r²SCAN run on Na2BiSbS4 (No. 10) finished: volume = 23.4 Å³/atom
GGA-PBE run on LiRh (P-6m2) finished: net magnetic moment = 0.00 μB/atom
HSE run on rocksalt magnesium sulfide finished: calculated band gap = 3.79 eV
HSE run on NaIn3Se4 (No. 97) finished: calculated least direct gap = 2.31 eV
LAK run on ZrTi3NbN5 (I4mm) finished: volume = 10.7 Å³/atom
a hybrid's calculation of manganese's light (HSE06 ΔSCF on r2SCAN+U's structure, scaled to measurement) run on SrZnCl4 (No. 88) finished: energy of Mn²⁺'s emission = 2.29 eV
r²SCAN run on YGaGeO5 (No. 55) finished: volume = 11.0 Å³/atom
r²SCAN run on PbBeF6 (No. 14) finished: density = 4.53 g/cm³, energy above competing phases = 67 meV/atom, cohesive energy = 4.02 eV/atom
GGA-PBE run on Ba3Gd2Lu2O9 (No. 146) finished: net magnetic moment = 0.00 μB/atom
r²SCAN run on Fe3Sb (No. 194) finished: density = 8.36 g/cm³, cohesive energy = 4.06 eV/atom, states at Fermi level = 0.461 per eV per atom
GGA-PBEsol run on NiCu2Al3 (No. 123) finished: lowest optical phonon at the zone centre (negative if imaginary) = 126.9 cm⁻¹
r2SCAN+D4 run on LuHI2 (No. 160) finished: net magnetic moment = 0.00 μB/atom